Simulation summary

As measured, CuRh2O4 (I41/amd) has an ordered moment of 0.56 μB (for Cu, reduced by quantum fluctuations, at 4 K, by neutron diffraction, on a powder). r2SCANh gives tetragonal CuRh₂O₄ (space group I4₁/amd, #141) a largest atomic moment of 0.63 μB, a magnetisation of 0.00 T and a lead of parallel spins over the best other order of -6 meV per magnetic atom. r2SCAN+U gives monoclinic CoFeVO₅ (space group C2/c, #15) a largest atomic moment of 3.94 μB, a magnetisation of 0.00 T and a lead of parallel spins over the best other order of -79 meV per magnetic atom. r2SCAN+rVV10 gives tetragonal LiGdHg₂₂Cd₈S₃₂ (space group P4̄2m, #111) (remark: the magnetic order is undecided) a largest atomic moment of 6.97 μB, a magnetisation of 0.05 T and a lead of parallel spins over the best other order of 0.0 meV per magnetic atom. DFT-r2SCAN gives Fe6H (space group P4/mmm) a largest atomic moment of 2.78 μB, a magnetisation of 2.50 T, a size of the spin polarisation at Fermi level of 53 % and a lead of parallel spins over the best other order of 181 meV per magnetic atom. r2SCAN+U gives orthorhombic MgVSiO₄ (space group Imma, #74) a largest atomic moment of 2.13 μB, a magnetisation of 0.00 T and a lead of parallel spins over the best other order of -234 meV per magnetic atom. DFT-r2SCAN predicts that orthorhombic Cr₅B₂ (space group Cmmm, #65) has a largest atomic moment of 2.41 μB, a magnetisation of 0.03 T and a size of the spin polarisation at Fermi level of 1 %. DFT-r2SCAN gives tetragonal Na₄RuO₄ (space group I4/m, #87) (remark: the magnetic order is undecided) a largest atomic moment of 1.00 μB, a magnetisation of 0.00 T and a lead of parallel spins over the best other order of 0.0 meV per magnetic atom. r2SCAN+U gives BaLaTaVO6 (space group Pc) a largest atomic moment of 2.11 μB, a magnetisation of 0.00 T and a lead of parallel spins over the best other order of -23 meV per magnetic atom. r2SCAN+U predicts that monoclinic BaSrTiF₆ (space group P2/c, #13) has a largest atomic moment of 1.38 μB, a magnetisation of 0.00 T and a lead of parallel spins over the best other order of -1 meV per magnetic atom. r2SCAN+rVV10 predicts that trigonal GaGeBi₂ (space group P3, #143) (remark: the magnetic order is undecided) has a largest atomic moment of 0.15 μB, a magnetisation of 0.00 T and a size of the spin polarisation at Fermi level of 6 %. DFT-r2SCAN gives tetragonal ordered Ba₀.₅Sr₀.₅CuO₂ (space group P4/mmm, #123) a largest atomic moment of 0.45 μB, a magnetisation of 0.00 T and a lead of parallel spins over the best other order of -22 meV per magnetic atom. DFT-r2SCAN gives monoclinic Zn₁₅NbO₁₆ (space group Cm, #8) a largest atomic moment of 0.89 μB, a magnetisation of 0.00 T and a size of the spin polarisation at Fermi level of 0.00 %.